DFT results

FrNa2NbSe4 (I-42m) by r2SCAN+rVV10 => number of 4d electrons per niobium atom in filled states 3.9, number of 4p electrons per selenium atom in filled states 4.8, centroid of the occupied Se 4p PDOS (E_VBM = 0) -1.28 eV
V2Si2O7 (P-1) by r2SCAN+U => hull distance 44 meV atom⁻¹, theoretical density 3.77 g/cc
KScHBP2O9 (P-1) by r2SCAN shifted to the HSE06 gap => direct optical absorption onset E_onset at 1 μm⁻¹ 7.23 eV, calculated absorption onset relative to the band gap 0.12 eV, direct optical absorption onset E_onset at 10 μm⁻¹ 7.34 eV, direct absorption coefficient at 589 nm 0.00 per μm, ideal PCE at 0.5 μm absorber thickness (direct transitions only) 0.0 %
Cs3Ag2SrBr9 (P-3m1) by r2SCAN+rVV10 => 400–700 nm absorption cross section per volume of a sphere in water in the small-particle limit 7.2 μm²/μm³, 700–1350 nm absorption cross section per volume of a sphere in water in the small-particle limit 19 μm²/μm³
CaPbZnGa2GeO8 (Pc) by r2SCAN+U, scaled to measurement => Mn²⁺ emission energy (r2SCAN+U) 2.21 eV
WMoSe4 (Cmm2), Se on Mo's site, in the growth that favours it most by r2SCAN+rVV10 with HSE06 band edges (remark: further charges may be stable) => formation energy E_f of the defect with charge 0 for a Fermi level at the top of the valence band 2.64 eV, formation energy E_f of the defect with charge -1 for a Fermi level at the top of the valence band 3.36 eV, formation energy E_f of the defect with charge -2 for a Fermi level at the top of the valence band 4.62 eV, formation energy E_f of the defect with charge -3 for a Fermi level at the top of the valence band 6.58 eV
Ta2WRh9 (P4/mmm) by r²SCAN => number of 5d electrons per tantalum atom in filled states 3.7, band center ε_5d − EF of occupied Ta states -3.49 eV, number of 5d electrons per tungsten atom in filled states 4.7, band center ε_5d − EF of occupied W states -3.75 eV, number of 4d electrons per rhodium atom in filled states 8.2, band center ε_4d − EF of occupied Rh states -3.25 eV
LaYRh (P21/c) by r²SCAN => interband ε2 at 0.5 eV 59, interband ε2 at 0.75 eV 41, interband ε2 at 1 eV 34, interband ε2 at 1.25 eV 27, interband ε2 at 1.5 eV 21, interband ε2 at 2 eV 15
Hf (hafnium) (P-62m) by r²SCAN => mean atomic volume 22 A^3/atom [observed: Hf (P63/mmc): volume = 22.38 Å³/atom (diffraction)]
Cs2NaTiF6 (C2/m) by r2SCAN+U => calculated band gap Eg 1.9 eV
Na2HPO4·H2O (P-1), at 300 kelvin by r²SCAN => cubic anharmonicity of the forces at classical thermal amplitudes as a percentage of the harmonic term 17
AlGaSe5 (I-4), under 1 GPa pressure by r²SCAN (remark: without LO-TO splitting) => highest optical phonon frequency at Γ 387 cm⁻¹
CdZn2Te3 (Cc), at 300 kelvin by r2SCAN+rVV10 => median phonon MFP for thermal transport 180 nm, median group velocity of heat-carrying phonons 1.9 km/s, median τ of heat-carrying phonons 93 ps
MnNiSb6 (C2/m) by r²SCAN => magnitude of the Mn spin magnetic moment with spin-orbit coupling 3.49 μ_B
TlSc2I6 (C2/m) by r2SCAN+rVV10 => electric field gradient (EFG) Vzz at thallium nuclei -4.38 ×10²¹ V/m², Tl-site field-gradient asymmetry parameter 0.27, electric field gradient (EFG) Vzz at scandium nuclei 2.18 ×10²¹ V/m², Sc-site field-gradient asymmetry parameter 0.43, unsigned quadrupole coupling constant (QCC) of Sc 11.6 MHz, frequency of the uppermost Sc NQR line 2.43 MHz
Cs4Ag3CuF12 (Im-3m) by r2SCAN+U => N_4d(EF) of Ag in states/(eV·Ag atom) 0.48, N_3d(EF) of Cu in states/(eV·Cu atom) 0.037, N_2p(EF) of F in states/(eV·F atom) 0.081
Y4AgSeS2 (P2/m) by r²SCAN => interband ε2 at 3 eV 5.1, interband ε2 at 5 eV 4.8
Ti2Co5GaB2 (P4/mbm) by r²SCAN => Ti local moment -0.08 μ_B
Co2As2O7 (Cm) by r2SCAN+U => K/G 2.84, longitudinal speed of sound 5.74 km/s, transverse wave speed cT 2.81 km/s, average elastic wave velocity vm 3.16 km/s, T_Debye 412 K, glass limit of κ_lat 1.2 W m-1 K-1
Rb2ThF6 (P-62m), n-type carriers by HSE06 with spin–orbit coupling => thermopower S with 1e+18 carriers/cm³ at 600 K -555 μV/K, thermopower S with 1e+19 carriers/cm³ at 600 K -358 μV/K, thermopower S with 1e+20 carriers/cm³ at 600 K -173 μV/K, thermopower S with 1e+21 carriers/cm³ at 600 K -35 μV/K
WC-type tungsten mononitride by GGA-PBEsol => bulk elastic modulus 407 GPa [observed: bulk modulus = 342 GPa (powder, hydrostatic volume compression)]
Ca2Mn3O8 (C2/m), at 600 kelvin by r2SCAN+U => cubic anharmonicity of the forces at classical thermal amplitudes as a percentage of the harmonic term 19, percentage share of four-phonon interactions in the scattering of heat-conducting phonons 6, Wigner coherence term as a percentage of total κL 6
c-indium oxide, (Sn_In–Mg_In) defect complex by r²SCAN => E(0/+) - E_VBM -0.02 eV
Ca4P6N12S (I-43m) by r²SCAN => maximum TSM electromechanical coupling k² 14.9 %, highest e31,f under substrate clamping 1.19 C/m², max. energy harvesting FoM 13.7 GPa